DFT results

Mn4ZnGaC2 (No. 187) / r2SCAN / V/N: 11.3 A^3/atom
YRhOsS5 (No. 12) / r2SCAN+rVV10 / V/N: 17.7 A^3/atom
MoSi2 (No. 62) / LDA / V/N: 13.7 A^3/atom [measured: MoSi2 (I4/mmm): volume 13.42 Å³/atom (diffraction)]
K2Pb3F8 (No. 12) / r2SCAN / V/N: 22.0 A^3/atom
CaCoF6 (R-3m) / r2SCAN+rVV10 / V/N: 11.5 A^3/atom
NdRh2Si2 (No. 139) / r2SCAN / V/N: 17.0 A^3/atom [measured: volume 16.48 Å³/atom (diffraction)]
LaNiAl (No. 189) / PBEsol / V/N: 19.4 A^3/atom
Pd5AgSe (No. 123) / PET-OMat-S (machine-learned potential) / V/N: 16.6 A^3/atom
BiSeBr (No. 11) / HSE06+D3 / V/N: 33.3 A^3/atom
In3Sn3Se8 (No. 166) / r2SCAN+rVV10 / V/N: 28.4 A^3/atom
Be4CdTe5 (I-4m2) / PBEsol / V/N: 24.3 A^3/atom
Rb3Nd(BO3)2 (No. 164) / r2SCAN / V/N: 16.9 A^3/atom